w-boron nitride, at 9 GPa by GGA-PBEsol => volume per atom 5.8 Å^3/atom; vs observed: BN (F-43m) at ambient pressure: volume = 5.91 Å³/atom (diffraction)
ScHgKS₃ (space group P2₁/m), gap: HSE06, wavelength: 589, thickness: 500 by r²SCAN+rVV10 with independent particles and HSE06's gap, at long wavelengths => index of refraction n(λ → ∞) at the independent-particle level 2.33, static birefringence Δn (IPA) 0.453
thallium tungstate (space group P-3m1) by r²SCAN+rVV10 => ΔHf -1.75 eV per atom; vs observed: Tl2WO4 (phase not stated): formation enthalpy = -1159 kJ/mol, or -1.716 eV/atom (298 K)
AlSc₂Si₂ (space group Immm) by GGA-PBEsol => D_calc 3.35 g/cm3, density of states at the Fermi level 0.50 per eV per atom
TaTiC₂ (space group P4/mmm) by PET-OMAD-S (machine-learned potential) => volume per atom 10.4 Å^3/atom
vanadium diiodide (space group Pbcn) by r²SCAN+U+rVV10 => volume per atom 31.4 Å^3/atom
Cs2Mg2I5Br (space group I4/mmm) by rev-vdW-DF2 => D_calc 4.48 g/cm3
B₂AsSb (space group P-4m2), +2.4% biaxial strain in the (001) plane by PET-MAD-S 1.6 (machine-learned potential) => lowest Γ-point phonon frequency excluding acoustic modes (imaginary reported as negative) 158.7 cm-1